Computed values

## BiSbSeTe$_{2}$ (P2/m, no. 10), uniaxially strained by -0.75% along [010]
HSE12 results
computed lowest direct band-gap energy E$_{dir}$: 0.658 eV

## L12 TaRh$_{3}$, uniaxially strained by +2.4% along [001]
DFT (r2SCAN) results
density ρ: 13.96 g/cm^3
nearest-neighbor distance averaged over all atoms: 2.713 angstrom
minimum distance from Rh to its nearest neighbors: 2.713 angstrom
distance from rhodium to the furthest atom in its first coordination sphere: 2.756 angstrom
average strain perpendicular to the loading direction: -0.696 %

## ScPS4, sheet
DFT (r2SCAN) results
E$_{vac}$ − E$_{VBM}$: 6.79 eV

## Th2PuS3 (C2/m)
DFT (r2SCAN) results
thorium 6d density of states at the Fermi energy per eV per thorium atom: 0.55
thorium 5f density of states at the Fermi energy per eV per thorium atom: 0.37
plutonium 6d density of states at the Fermi energy per eV per plutonium atom: 0.37
plutonium 5f density of states at the Fermi energy per eV per plutonium atom: 1.45
sulfur 3p density of states at the Fermi energy per eV per sulfur atom: 0.053

## GaGeO3 (P-31m)
mBJ results
electron band mass: 0.36 m_0

## TiMnCo2Ir2Ga2 (P-4m2)
DFT (r2SCAN) results
mean atoms-in-molecules (AIM) charge on Ti: 1.51 e
mean atoms-in-molecules (AIM) charge on Mn: 0.77 e
mean atoms-in-molecules (AIM) charge on Co: -0.10 e
mean atoms-in-molecules (AIM) charge on Ir: -1.52 e
mean atoms-in-molecules (AIM) charge on Ga: 0.48 e

## Cu$_{2}$Al (Cmcm, no. 63)
DFT (r2SCAN) results
abs(C$_{Q}$) for Al: 1.46 MHz
Al NQR frequency ν$_{NQR}$ (highest line): 0.432 MHz

## Zr$_{4}$AgIn (Cmmm, no. 65)
DFT (r2SCAN) results
mean atoms-in-molecules (AIM) charge on Zr: 0.47 e
mean atoms-in-molecules (AIM) charge on Ag: -1.08 e
mean atoms-in-molecules (AIM) charge on In: -0.80 e

## Fr3OsF7 (P4/mbm)
DFT (r2SCAN) results
VBM offset between the two spin channels: 0.61 eV
fully spin-polarised energy range at the bottom of the conduction band: 2.38 eV

## LiLaIn2Cl6 (C2/m)
r²SCAN+rVV10 results
minimum lithium–chlorine bond distance d$_{min}$: 2.52 angstrom
minimum lanthanum–chlorine bond distance d$_{min}$: 2.75 angstrom
minimum indium–chlorine bond distance d$_{min}$: 3.10 angstrom

## indium(III) phosphide (P4$_{2}$/mnm, no. 136)
PBEsol, with faces that a learned potential relaxed and DFT didn't results
5 nm particle formation energy from slabs optimized with a machine learning potential rather than DFT: 0.011 eV per atom

## ZnSbO$_{2}$Br (P2$_{1}$/m, no. 11)
r²SCAN+rVV10 results
E above hull: 32 meV per atom
cohesive energy of the solid: 3.68 eV per atom
density ρ: 5.33 g/cm^3
formation energy E$_{f}$ calculated with spin–orbit coupling (SOC): -1.344 eV per atom

## Ba$_{3}$MgIr$_{2}$O$_{9}$ (P6$_{3}$/mmc, no. 194)
hybrid DFT (HSE06) results
computed band gap E$_{g}$: 1.00 eV

## Y$_{2}$Ag$_{2}$Te$_{3}$Se (Cm, no. 8)
HSE06 with spin–orbit coupling results
electrical conductivity per relaxation time σ/τ of the undoped material in its most conductive direction at 600 K: 3.5e-05 ×10¹⁸ per Ω m s
electrical conductivity per relaxation time σ/τ of the undoped material in its most conductive direction at 900 K: 0.0035 ×10¹⁸ per Ω m s
σ$_{2}$/τ (undoped, 600 K): 2.8e-05 ×10¹⁸ per Ω m s
σ$_{2}$/τ (undoped, 900 K): 0.0026 ×10¹⁸ per Ω m s
σ$_{3}$/τ (undoped, 600 K): 1.5e-05 ×10¹⁸ per Ω m s
σ$_{3}$/τ (undoped, 900 K): 0.0015 ×10¹⁸ per Ω m s

## pyrophanite (manganese(II) titanate) (R$\bar{3}$, no. 148), neutral oxygen vacancy
r²SCAN+U with the RPA's correction results
RPA-corrected oxygen vacancy formation energy: 5.91 eV

## 1T-chromium ditelluride
r²SCAN+rVV10 results
net magnetization: 0.38 T
spin polarisation at the Fermi level: 29 %
measured: saturation moment per atom 0.5667 μB

## C$_{11}$H$_{8}$Cl$_{2}$N$_{2}$O$_{2}$ (P$\bar{1}$, no. 2)
r²SCAN+rVV10 results
volume per atom: 10.8 Å³/atom

## Ti$_{4}$Pd$_{4}$Zn (I4/mmm, no. 139)
DFT (r2SCAN) results
abs. cross section per particle volume (small sphere in water, 400–700 nm): 12 μm²/μm³
abs. cross section per particle volume (small sphere in water, 700–1350 nm): 5.0 μm²/μm³

## Ni8B3C (P422)
DFT (PBEsol) results
bulk modulus B: 281 GPa

## TiSnO$_{4}$ (I4$_{1}$md, no. 109)
DFT (r2SCAN) results
constant-volume temperature coefficient of the bandgap at 300 K: -0.21 meV/K
electron-phonon zero-point renormalization of the band gap (fixed lattice): -401 meV
vibrational correction to the static bandgap at 300 K without lattice expansion: -419 meV

## scandium trialuminide (R$\bar{3}$m, no. 166)
DFT (r2SCAN) results
formation energy per atom: -0.47 eV per atom
measured: ScAl3 (L12 ordered cubic, Pm-3m): formation enthalpy -174 kJ/mol (300 K)

## europium trifluoride (Pnma, no. 62)
DFT (PBE) results
spin moment per Eu atom: 5.95 Bohr magnetons

## FeCo$_{4}$ (I4/mmm, no. 139)
DFT (r2SCAN) results
bulk modulus B: 201 GPa

## Ni6Ga4AlSn (I4/mmm)
DFT (PBEsol) results
computed band gap E$_{g}$: 0.00 eV

## Ba$_{2}$GeTe$_{2}$Se$_{2}$ (P2$_{1}$/m, no. 11)
HSE06 with spin–orbit coupling results
undoped Seebeck coefficient at 900 K in the density-of-states scattering model: 284 uV/K

## YScO2(O2) (Cm), at 300 K
DFT (r2SCAN) results
lattice thermal conductivity κ$_{L}$: 12 W/(m·K)
κ$_{L}$ (isotopically pure): 12 W/(m·K)
lattice thermal conductivity of a polycrystal with 100 nm grains: 8.2 W/(m·K)
lattice thermal diffusivity: 4.6 mm²/s
ρc_v: 2.71 MJ/(m³ K)
heat-capacity-weighted mean anharmonic linewidth relative to frequency (%): 1.6

## amorphous In$_{0.62}$Zn$_{0.25}$Si$_{0.13}$O$_{1.44}$
r²SCAN+rVV10 results
remark: a learned potential made the glass
density ρ: 5.98 g/cm^3

## kesterite-type ZnCu$_{2}$GeSe$_{4}$
SCAN results
formation energy per atom: -0.40 eV per atom

## Y2AgPO2 (P63/mmc)
DFT (r2SCAN) results
bulk modulus B: 117 GPa

## BaNi$_{2}$Cu$_{2}$Au$_{2}$ZnSn$_{2}$ (I4/mmm, no. 139)
DFT (r2SCAN) results
volume per atom: 19.1 Å³/atom

## BaSb2Se4 (P21/c)
r²SCAN+rVV10 results
volume per atom: 29.6 Å³/atom
measured: volume 29.31 Å³/atom (diffraction)

## Zr2AlSi (Amm2), (110) surface
DFT (r2SCAN) results
electron work function: 4.26 eV